First-principles data

La2H2Te2SeS in Pm | MS1 | calculated band gap 2.36 eV
Sc2Te1.5Se1.5 in Fddd, random mixed crystal | r²SCAN+rVV10 | mixing energy 22.4 meV/atom | interaction parameter 0.149 eV per shared site | density 4.97 g/cm³ | volume above Vegard's law 0.3 %
Ta2CdBa3O9 in P-3m1, Li on the Cd site, at the allowed chemical potentials that minimize its formation energy | r²SCAN with HSE06 band edges (remark: further charges may be stable) | formation energy with Fermi level at valence band top (charge -1) 1.88 eV
Ta2Ca4O9 in P6_3/m | HSE06 hybrid DFT (remark: without LO-TO splitting) | highest zone-center phonon frequency 832 cm-1
CdSb2O6 in P312 | HSE06 hybrid DFT | calculated band gap 3.00 eV; vs experiment: CdSb2O6 (P-31m): band gap = 3.48 eV (powder, diffuse reflectance)
Zr19.1Al12.6Hf4.5Y4.5O32.7N26.7 glass | r²SCAN+rVV10 (remark: a learned potential made the glass) | Cahill-Pohl minimum thermal conductivity at 300 K 1.1 W/(m K) | Cahill-Pohl minimum thermal conductivity at high temperature 1.3 W/(m K) | longitudinal speed of sound 6.31 km/s | transverse speed of sound 3.36 km/s
Nb2Ac5O12 in C2/m | r²SCAN shifted to the HSE06 gap | refractive index at long wavelengths 2.08 | electronic permittivity 4.33 | refractive index at 589 nm 2.15 | birefringence at long wavelengths 0.181 | birefringence at 589 nm 0.534 | onset of direct absorption at 1 per μm 1.89 eV
SnB4S7 in Pmn2_1, 119Sn Mössbauer effect | r2SCAN meta-GGA | isomer shift against CaSnO3 or SnO2 (Sn) 3.69 mm/s | quadrupole splitting (Sn) 0.81 mm/s | field gradient Vzz (Sn) -9.63 ×10²¹ V/m² | field gradient's asymmetry (Sn) 0.28
Ti5In in Cmmm, -0.75% uniaxial strain along [010] | PET-MAD-S 1.6 (machine-learned potential) | volume 17.8 Å³/atom
Ba2NiGe2P5 in P-1 | r2SCAN meta-GGA | density 4.49 g/cm³ | energy above competing phases 110 meV/atom | cohesive energy 3.96 eV/atom | states at Fermi level 0.25 per eV per atom
Al8Ag4CaSi in P4mm | r2SCAN meta-GGA | unscreened plasma energy of free electrons 4.89 eV | least unscreened plasma energy over polarisations 2.91 eV | lowest plasmon 13.70 eV | sunlight absorbed by an opaque piece 37 % | daylight through a 10 nm film 23 % | width of hyperbolic range 0.00 eV
Sn2OF2 in P2_1/m | r²SCAN+rVV10 (remark: elastically unstable) | elastic constant (C44) -7.4 GPa | elastic constant (C55) 10.4 GPa | elastic constant (C66) 11.9 GPa | elastic constant (C15) -6.2 GPa | elastic constant (C25) -9.6 GPa | elastic constant (C35) -5.3 GPa
SmRb3Sb2 in Ibam | r²SCAN+rVV10 | formation energy -0.78 eV/atom
Ir2Ac4S in R-3m, 193Ir Mössbauer effect | r²SCAN+rVV10 | isomer shift against Ir metal (Ir) 3.35 mm/s
MnSbSe4 in P2/m | r²SCAN with spin–orbit coupling | spin magnetisation 0.22 T
TiFeSr3O7 in I4mm | r2SCAN meta-GGA | bulk modulus 146 GPa
CoTa3P6O24 in P1 | HSE06 hybrid DFT | sizes of the largest moments within atomic spheres (Co) 3.21 μB
AlPSe4 in P-42c | r²SCAN with spin–orbit coupling | undoped Seebeck coefficient with scattering by density of states (900 K) -599 μV/K
NiCs3Cl7 in P4/mbm | r²SCAN+U+rVV10 | electron mass (along c) 3.5 m_e
NiPt3Mn4 in P4/mmm | GGA-PBEsol (remark: without LO-TO splitting) | highest zone-center phonon frequency 267 cm-1
ordered Mg0.5Zn0.5S in I-42d | r²SCAN+rVV10 | density 3.06 g/cm³ | energy above competing phases 42 meV/atom | cohesive energy 3.71 eV/atom
spinel In2ZnO4 in Fd-3m, neutral In vacancy defect, In-rich limit | r2SCAN meta-GGA | formation energy 8.67 eV
SnAg2BaS4 in I222 | GGA-PBEsol | lowest optical phonon at the zone centre (negative if imaginary) 42.56 cm⁻¹
Hg19Cs5 in I4/m | r2SCAN meta-GGA | states at the Fermi level per eV per atom of its element (Hg 5d) 0.003
Bi3SrBa4O12 in C2/m | r2SCAN meta-GGA | volume 16.5 Å³/atom
Mg2HgBeTe4 in R3m | GW (G₀W₀@r²SCAN) | calculated band gap 1.90 eV
Nb3Sb2Te5 in I-43m, negative charge carriers (e⁻) | HSE06 with spin–orbit coupling | Seebeck coefficient at 300 K (doping 1e+18 per cm³) -466 μV/K | Seebeck coefficient at 300 K (doping 1e+19 per cm³) -280 μV/K | Seebeck coefficient at 300 K (doping 1e+20 per cm³) -154 μV/K | Seebeck coefficient at 300 K (doping 1e+21 per cm³) -67 μV/K
InPt2Mg in Pmm2 | BEEF-vdW | volume 17.5 Å³/atom
CsSnMoF6 in Imma | r²SCAN+U | distance to the next valence band of its spin 0.07 eV
GaPt6Ti in P4/mmm | GGA-PBEsol | density of states within about 0.4 eV of the Fermi level 0.475 states/eV per atom
Ir4MnLa2Ge3 in P-4m2 | r2SCAN meta-GGA | resistivity times mean free path along worst axis 42.7 ×10⁻¹⁶ Ω m²
PdSm2BaO5 in P4/mbm, 300 K | r2SCAN meta-GGA | cubic forces at classical thermal displacements percent of harmonic 15 | four phonon percent of heat carrying phonons scattering 10 | tunnelling percent of conductivity 13